Calculated properties

Formula & Symmetry & System & Method & Remark & Result & observed \\
\hline
emplectite (BiCuS2) & - & Bi antisite on the S site (Bi_S), 4c site at fractional coordinates (0.14, 0.25, 0.4), growth optimized for forming this defect & r²SCAN+rVV10 with HSE06 band edges & further charges may be stable & formation energy with Fermi level at valence band top (charge -1) 2.24 eV & - \\
BaMg2P2 & I4/mmm & Te substituting for P, 1 in 18 & HSE06 & doubtful: it includes the strain energy of another functional's geometry & substitution energy 0.4 eV & - \\
Ag1 Cu1 Sb1 & P4/nmm, tetragonal & (001) surface plane, 12.6-Å-thick slab & HISS & doubtful: it includes the strain energy of another functional's geometry & surface energy 0.5 J/m2 & - \\
a-Co9Mo52Ni14W25 & - & - & r²SCAN & a learned potential made the glass & density 12.234 g/cm³; mean coordination 12.707; mean bond length 2.787 Å; formation energy 0.294 eV/atom & - \\
As2 Ba1 Hf1 O8 & C2/m, monoclinic & holes & r²SCAN + spin-orbit coupling & - & highest power factor over relaxation time (300 K) 15 ×10¹⁰ W/(m K² s); highest power factor over relaxation time (600 K) 25 ×10¹⁰ W/(m K² s); highest power factor over relaxation time (900 K) 29 ×10¹⁰ W/(m K² s) & - \\
As2 Ca1 Cu2 Sr1 & P-3m1, trigonal & (10-11) surface plane, terminated by a half-occupied layer of Ca over Cu & r²SCAN & - & surface energy 0.9 J/m2 & - \\
Ga5 Ru1 Sc6 & Cmmm, orthorhombic & - & r²SCAN & - & elastic constant (C11) 182 GPa; elastic constant (C12) 22.7 GPa; elastic constant (C13) 82.8 GPa; elastic constant (C22) 187 GPa; elastic constant (C23) 79.4 GPa; elastic constant (C33) 125 GPa & - \\
NiCN2 & P-6m2 & at 16 GPa & BEEF-vdW & - & largest spin moment on one atom 1.187 μB & - \\
Ni8Sn2Sb & Immm & - & r²SCAN & - & absorption of a small sphere in water (400 to 700 nm) 23 μm²/μm³; absorption of a small sphere in water (700 to 1350 nm) 4.8 μm²/μm³ & - \\
Pt2Zn2Ga & P-3m1 & - & r²SCAN & - & interband ε2 (0.5 eV) 53; interband ε2 (0.75 eV) 43; interband ε2 (1 eV) 26; interband ε2 (1.25 eV) 16; interband ε2 (1.5 eV) 11; interband ε2 (2 eV) 6.5 & - \\
HfNiP2 & P4/nmm & - & r²SCAN & - & nearest neighbours (Ni–P) 2.27 Å; nearest neighbours (P–P) 2.53 Å; nearest neighbours (Hf–P) 2.71 Å & - \\
Cu3 K1 Te2 & C2/m, monoclinic & - & r²SCAN+rVV10 & - & volume 23 Å³/atom & volume 23.66 Å³/atom (diffraction) \\
interface between Zr2Si and ZnO (000-1) & - & - & r²SCAN with HSE06 band edges & this method failed its lab check & electron barrier -0.37 eV; hole barrier 2.87 eV & - \\
Al1 Pt1 Ru1 Zn1 & F-43m, cubic & - & r²SCAN+SOC & - & theoretical band gap 0.0 eV & - \\
Bi3 O9 Sb1 Ti1 & P21, monoclinic & - & r²SCAN & - & formation energy -1.8 eV/atom & - \\
K2CuAsSe4 & Fddd & - & r²SCAN & - & formation energy -0.7 eV/atom & - \\